DFT results

formula  symmetry  case  theory  volume [Å³/atom]  experiment
(NO2)Zr6(SO4)5F15  P1, triclinic  no spin  r2SCAN meta-GGA  17.0  -
Si4C3Ge  Pmm2, orthorhombic  -  rev-vdW-DF2  12.5  -
thallium indium neptunium sulfide Tl2InNpS4  P2/m, monoclinic  -  r2SCAN+rVV10  25.6  -
Al2Ga2BP5  R3m  R3m order with 0% unlike pairs  PET-OMAD-S (machine-learned potential)  18.5  -
magnesium yttrium scandium nitride MgY2ScN  P4/mmm, tetragonal  -  r2SCAN+D3(BJ)  21.3  -
La5Zn4Ga  P4/mmm  -  r2SCAN meta-GGA  26.6  -
cubic magnesium silicide  -  +2% biaxial strain in the (110) plane  WC  21.8  unstrained Mg2Si (Fm-3m): volume = 21.22 Å³/atom (diffraction)
magnesium copper scandium sulfide Mg2CuScS4  Fmm2, orthorhombic  -  PET-OMAD-S (machine-learned potential)  21.4  -